DFT results

1. Hf2RhIrGe2 (space group Pmc21): r²SCAN density of states at the Fermi energy 0.62 per eV per atom
2. Y4Ir3Au (space group P4/mmm, No. 123), +3% strain applied along the [100] axis: HSE theoretical band gap Eg 0.00 eV
3. K2MnTe2 (space group Ibam, No. 72): r²SCAN average on-site plus induced spin moment μs per Mn 4.87 Bohr magnetons
4. ordered Hf0.5Zr0.5O2 (space group P-1, No. 2), Zr self-interstitial: r2SCAN with HSE06 band edges (remark: further charges may be stable) zero-phonon line for hole capture in charge state +3 2.79 eV, Franck–Condon relaxation energy on hole trapping by the +3 charge state 0.90 eV, PL peak position for radiative hole capture by the +3 charge state 1.89 eV, PL band width W(300 K) for hole capture by the +3 state 0.62 eV
5. Lu3HfN4 (space group R-3m, No. 166), single oxygen impurity atom: r²SCAN N-site substitutional solution enthalpy of O -5.98 eV, enthalpy of solution of O substituting for N at the solubility limit 0.08 eV, relaxation volume of O on the N site -1.2 Å3
6. Sc3In3TiSe8 (space group R-3m, No. 166): r2SCAN+rVV10 heat of formation -1.34 eV per atom
7. Bi7Fe3Ti3O21 (space group Cm): r2SCAN+U DOS effective mass md* of the conduction band 2.8 m0, NC (300 K) 1.2e+20 per cm³, gap to the next-higher conduction band in the same spin channel 0.05 eV, hole eff. mass 1.1 m0, DOS effective mass m*_DOS (holes) 1.1 m0, valence-band effective DOS at room temperature 2.8e+19 per cm³
8. La2Co4GeSi3 (space group P4mm, No. 99): r²SCAN La 5d partial density of states at the Fermi level per eV per La atom 0.73, La 4f partial density of states at the Fermi level per eV per La atom 0.076, Co 3d partial density of states at the Fermi level per eV per Co atom 0.66, Ge 4s partial density of states at the Fermi level per eV per Ge atom 0.027, Ge 4p partial density of states at the Fermi level per eV per Ge atom 0.29, Si 3p partial density of states at the Fermi level per eV per Si atom 0.28
9. TlFe2SnCl8 (space group P1, No. 1): r2SCAN+U+rVV10 Tl 6s orbital occupancy per atom 2.0, mean energy of the filled thallium 6s states measured from the valence band edge -3.54 eV, Tl 6p orbital occupancy per atom 0.7, Fe 3d orbital occupancy per atom 6.0, mean energy of the filled iron 3d states measured from the valence band edge -4.92 eV, Sn 5s orbital occupancy per atom 1.9
10. BaRhSO6 (space group P312): optPBE-vdW (remark: doubtful: the average over energy may be far from the value at the Fermi level itself, and can even change the other way) density of states N(E) averaged over approximately EF ± 0.2 eV 0.542 states/eV per atom
11. Ti2CSi (space group Imm2, No. 44): PET-MAD-S 1.6 (machine-learned potential) bulk modulus B0 181 GPa
12. Y2AsS (space group R-3m, No. 166): phonons alone in r2SCAN, at 300 K r2SCAN electron mean free path at room temperature, including any spin-orbit correction 9.8 nm, phonon-limited electrical resistivity at room temperature (r2SCAN, including any spin-orbit correction) 17.63 μΩ-cm
13. MoAuAsS (space group R3m, No. 160): r2SCAN+rVV10 ρ_calc 9.43 g cm⁻³, E_hull (compound itself excluded from the hull) 206 meV atom⁻¹, cohesive energy Ec 4.26 eV per atom
14. spinel cadmium indate: r²SCAN theoretical band gap Eg 1.57 eV
15. Sn4As (space group R-3m, No. 166): r²SCAN bulk modulus B0 52 GPa
16. Li2SeO4·H2O (space group P2_1, No. 4): r²SCAN maximum phonon frequency 3676 1/cm, ωLO,max at Γ 3676 1/cm, phonon band center 670 1/cm, θD (from mean phonon frequency) 1286 K, widest gap in the phonon density of states 1928 1/cm, phonon zero-point energy EZP 124.6 meV atom⁻¹
17. Ag2In2TeSe3 (space group C2), Te on Se's site, site 4c at 0.25 0.27 0.74, in the growth that favours it most: r2SCAN+rVV10 with HSE06 band edges formation energy at the VBM for charge state 0 0.03 eV
18. Bi2SbS3 (space group P-3m1, No. 164): vdW-DF-cx heat of formation -0.32 eV per atom
19. Ti6Mn9Ga2Si (space group P6_322, No. 182), double counting: fixed, bands: pbesol, kelvin: 600: PBEsol+DMFT at 600 K with a fixed double counting, paramagnetic paramagnetic DMFT band gap 0.0 eV, DMFT mass enhancement 1/Z 1.45, DMFT-calculated electronic heat capacity coefficient per f.u. 51.4 mJ/(mol K²), max. long-lived local moment mz (DMFT, PM phase) 0.47 Bohr magnetons, largest equal-time local moment ⟨m_z²⟩^(1/2) from dynamical mean-field theory (DMFT) 2.02 Bohr magnetons
20. TaZn6Al (space group P4/mmm, No. 123): MACE-MPA-0 (machine-learned potential) heat of formation 0.04 eV per atom
21. Ga5P4Sb (space group R3m), at 1.5 GPa: HISS+SOC theoretical direct gap Eg,dir 0.743 eV
22. Ba2As6O11 (space group P-1): r2SCAN shifted to the HSE06 gap long-wavelength index of refraction 1.91, optical permittivity ε_opt 3.65, index of refraction at 589 nm 1.96, Δn (long-wavelength limit) 0.086, double refraction for 589 nm light 0.096, Vd 29
23. MgInF5 (space group C2/c, No. 15): r²SCAN convex hull distance ΔE_hull 21 meV atom⁻¹, cohesive energy Ec 4.44 eV per atom, ρ_calc 4.25 g cm⁻³
24. YAgUS4 (space group Imma): r2SCAN+rVV10 modulus of the U atomic spin moment with SO coupling 1.78 Bohr magnetons, total spin magnetic moment with spin-orbit coupling 1.90 μB per formula unit
25. MoNiIr2 (space group Pmmn, No. 59): r²SCAN L* (CIELAB colour) 83, CIELAB a* (+ red, − green) 0.00, b* -3, CIELAB chroma 3
26. Y2Pt (space group Pnma, No. 62): r²SCAN reflectance at a wavelength of 450 nm 40 %, reflectance at a wavelength of 550 nm 52 %, reflectance at a wavelength of 633 nm 53 %, reflectance at a wavelength of 650 nm 52 %
27. RbGaPaBr6 (space group P-31c): r2SCAN+rVV10 modulus of the Pa atomic spin moment with SO coupling 0.90 Bohr magnetons, total spin magnetic moment with spin-orbit coupling 0.93 μB per formula unit
28. WCr2 (space group Fd-3m, No. 227): DFT-LDA wavenumber of the lowest-lying optical phonon at the Brillouin zone centre (negative if imaginary) 96.72 1/cm
29. ordered InP0.8As0.2 (1 0 0) surface (space group I-4, No. 82), 18.7 Å thin film: AM05 E_vac − E_CBM 3.43 eV
30. RbS3 (space group P-1, No. 2): r2SCAN+rVV10 DOS effective mass md* of the conduction band 1.4 m0, NC (300 K) 4.3e+19 per cm³, energy separation between the two lowest conduction bands 1.56 eV, hole eff. mass 2.7 m0, DOS effective mass m*_DOS (holes) 6.7 m0, valence-band effective DOS at room temperature 4.4e+20 per cm³
31. Cs2Sc2ZrTe6 (space group C2/m, No. 12): HSE theoretical band gap Eg 1.02 eV
32. AlB2-type MgB2 (space group P6/mmm): HISS volume 9.5 Å³/atom [expt.: volume 9.68 Å³/atom (diffraction)]